Computed values

Formula & Symmetry & System & Functional & Remark & Result & experiment \\
\hline
CuFeF6 & R-3 & - & r2SCAN+U and HSE06 & - & largest ωLO among the polar modes 655 1/cm & - \\
YAl3O6 & C2/c & - & HSE06 & - & cell parameter a 9.828 Å; b lattice parameter 8.515 Å; cell length c 5.244 Å; mass density 4.152 g/cm^3; mean nearest-neighbour distance 1.813 Å; β (conventional cell) 104.3 deg & - \\
palladium diselenide (PdSe2) & P21/c & - & r2SCAN+rVV10 & - & average volume per atom 22.0 Å³ per atom & PdSe2 (Pbca): volume 21.20 Å³/atom (diffraction) \\
Ba4SeS3 & Cmmm & at 300 K & r2SCAN+rVV10 & - & a-axis lattice thermal conductivity of a single 100 nm grain 2.9 W m⁻¹ K⁻¹; κL ∥ b (within one 100 nm grain) 2.7 W m⁻¹ K⁻¹; c-axis lattice thermal conductivity of a single 100 nm grain 3.1 W m⁻¹ K⁻¹ & - \\
KLiHg2F8 & P-1 & - & r²SCAN & - & net spin moment 0.00 μB per atom & - \\
MoP (10-10) on a Bi2Al4O9 (100) substrate & - & - & r2SCAN+rVV10 & this method failed a lab check: work of separation & work of separation W_sep 0.22 J/m² & - \\
La8RuRh5 & I-4 & - & r²SCAN & - & electronic DOS at the Fermi energy 0.49 per eV per atom & - \\
La8O8Te3Se & P4/mmm & - & r²SCAN & - & hole Fröhlich coupling constant 3.03; stabilisation energy of the hole polaron 113 meV; mean polar LO phonon energy 36 meV & - \\
La4O4SeS2 & Amm2 & - & r²SCAN & - & theoretical direct gap Eg^dir 2.54 eV & - \\
Sr4GeSi & R-3m & - & r²SCAN & - & formation energy relative to the convex hull 7 meV atom⁻¹; atomisation energy per atom 3.17 eV per atom; mass density 3.36 g/cm^3 & - \\
Cs3Cu2HgCl9 & P-3m1 & - & r2SCAN+U+rVV10 & - & number of 3p electrons per chlorine atom in filled states 5.6; occupied Cl 3p band center relative to the Fermi level -2.06 eV & - \\
FeCo4Ga3 & R-3m & - & r²SCAN & metallic, and in good metals electrons carry most of the heat & bulk modulus divided by modulus of rigidity 2.32; compressional wave velocity 5.58 km/s; transverse acoustic velocity 2.92 km/s; average acoustic velocity 3.27 km/s; Debye temperature (ΘD) 429 K; minimum lattice thermal conductivity 1.2 W m⁻¹ K⁻¹ & - \\
Zn2TeSe & P-4m2 & - & HSE06+D3 & - & theoretical band gap 2.03 eV & ZnSe0.5Te0.5 (alloy, F-43m): band gap 2.12 eV \\
MgVO3 & Cmcm & -1% biaxial strain in the (010) plane & HSE06+BSE & - & binding energy of the lowest zero-momentum exciton 3.253 eV; lowest dipole-allowed exciton energy 2.713 eV & - \\
Cu2CdSnSe2S2 & C2 & holes & HSE06+SOC & - & maximum S²σ/τ at 300 K 12 ×10¹⁰ W/(m K² s); maximum S²σ/τ at 600 K 39 ×10¹⁰ W/(m K² s); maximum S²σ/τ at 900 K 67 ×10¹⁰ W/(m K² s) & - \\
Rh & Fm-3m & - & r²SCAN & - & net spin moment 0.00 μB per atom & - \\